Calculated properties

- LiNb₂Se₄ (R-3m): r²SCAN+rVV10 volume 19.9 Å³/atom
- NaSb (P4/mmm): r2SCAN volume 25.6 Å³/atom; vs measured: NaSb (P21/c): volume = 29.80 Å³/atom (diffraction)
- Cs2AuSbCl6 (Fm-3m): PBEsol volume 29.4 Å³/atom
- ScAl (P4/mmm): r2SCAN volume 19.4 Å³/atom
- KZn(SO₄)Cl (P4/n): PBEsol volume 16.9 Å³/atom
- LiMg₂Hg₂ (P4/mbm): r2SCAN volume 21.3 Å³/atom
- PdVF₇ (Cm): r²SCAN+U volume 14.2 Å³/atom
- antifluorite Na2S (Fm-3m): PBEsol volume 22.9 Å³/atom; vs measured: volume = 23.39 Å³/atom (diffraction)
- Cs2AgNiF6 (I4/mmm): r²SCAN+U volume 16.4 Å³/atom
- YGa₂ (P6/mmm): PET-OMAD-S (machine-learned potential) volume 20.2 Å³/atom; vs measured: volume = 21.10 Å³/atom (diffraction)
- antifluorite lithium selenide (Fm-3m): r²SCAN+SOC volume 17.9 Å³/atom; vs measured: volume = 18.05 Å³/atom (diffraction)
- Ca₂Sn₂P₃ (R-3m): r2SCAN volume 24.6 Å³/atom
- Mg₂Ni₃P (R-3m): PBEsol volume 12.5 Å³/atom
- RuOsAl₂ (Fm-3m): PBEsol volume 13.3 Å³/atom
- Ti (titanium) (Fm-3m), under 12 GPa: r2SCAN volume 15.8 Å³/atom; vs measured: Ti (P63/mmc) at ambient pressure: volume = 17.66 Å³/atom (diffraction)
- CdZnSe2 (P-4m2): MS2 volume 25.5 Å³/atom